Task: estimate the r²SCAN+D4 result for Cu2PtBr6 [R-3].
Answer: formation energy from the elements -0.37 eV atom⁻¹

Q: What does the Wannier-Mott model (on r²SCAN's masses and permittivity) give for CuGaTe2 [P-42c]?
A: The Wannier exciton Bohr radius a_X is 129.8 angstrom and the E_b (Wannier-Mott) is 0.005 eV.

Task: estimate the DFT (r2SCAN) result for KAu2As [P4/nmm].
Answer: mass density 7.99 g/cm³ and E_hull (compound itself excluded from the hull) -33 meV/atom

Experimentally, NbO (Pm-3m) has a linear thermal expansion coefficient of 4.8 10⁻⁶/K (295 to 1123 K, quoted in a table).
Task: estimate the PET-OMAD, quasi-harmonic to first order (on a structure that the potential relaxed and DFT didn't) result for NbO [Pm-3m].
Answer: average linear thermal expansion coefficient at 300 K (machine-learning potential) 5.6 ×10⁻⁶ K⁻¹, average linear CTE (300–1000 K, MLIP) 6.7 ×10⁻⁶ K⁻¹, MLIP-predicted mode-averaged Gruneisen parameter at T = 300 K 1.41, MLIP-predicted coefficient of thermal expansion α_a at 300 K 5.6 ×10⁻⁶ K⁻¹, MLIP-predicted axial thermal expansion coefficient α_b at 300 K 5.6 ×10⁻⁶ K⁻¹ and thermal expansion coefficient along the c axis at 300 K from a machine-learned potential 5.6 ×10⁻⁶ K⁻¹

Q: What does DFT (r2SCAN) give for Ta2Os4BeSi [P4/mmm]?
A: The mass density is 17.00 g/cm³, the E_hull (compound itself excluded from the hull) is -40 meV/atom, the atomization energy per atom is 7.51 eV atom⁻¹ and the DOS at E_F is 0.04 per eV per atom.

Q: What does VASP (PBEsol) give for Si, doped with 10^18.5 cm⁻³ B, grown at 700 °C?
A: The log₁₀(p/cm⁻³) is 18.50, the acceptor ionization energy E_A is 0.0263 eV and the supersaturation Δμ is -0.137 eV.

Q: What does DFT (r2SCAN) give for HfTiRu2 [Fm-3m]?
A: The formation energy from the elements is -0.82 eV atom⁻¹.

Q: What does a learned potential, on a structure that the potential relaxed and DFT didn't give for Sr2CaNi8Ag [R-3m]?
A: The volume after relaxation with a machine-learning interatomic potential instead of DFT is 15.96 Å^3/atom, the E_f (MLIP energy and geometry, not DFT-relaxed) is -0.029 eV atom⁻¹ and the MLIP energy above competing phases (MLIP-relaxed structure, no DFT relaxation) is 62 meV/atom.